Computed values

Crystal & Symmetry & System & Method & Aqueous decomposition free energy ΔG$_{pbx}$ at 1.23 V and pH 7 [eV atom⁻¹] & Atomic fraction lost to dissolution or gas evolution at pH 7 and 1.23 V (excluding O and H) [%] & Pilling–Bedworth ratio for the O-containing solids formed at pH 7 and 1.23 V \\
\hline
MnNb35N18 & Cm & pH: 7 & a Pourbaix diagram (r²SCAN, with tabulated energies of ions and oxides) & 5.56 & 33 & 2.1 \\
rhombohedral ZnGaAsS & R3m & pH: 7 & a Pourbaix diagram (r²SCAN, with tabulated energies of ions and oxides) & 4.38 & 42 & 1.0 \\
Ti$_{2}$AlN MAX phase & - & pH: 7 & a Pourbaix diagram (r²SCAN, with tabulated energies of ions and oxides) & 5.63 & 25 & 2.1 \\
MgMo3S4 & P-1 & pH: 7 & a Pourbaix diagram (r²SCAN+rVV10, with tabulated energies of ions and oxides) & 5.83 & 100 & 0.0 \\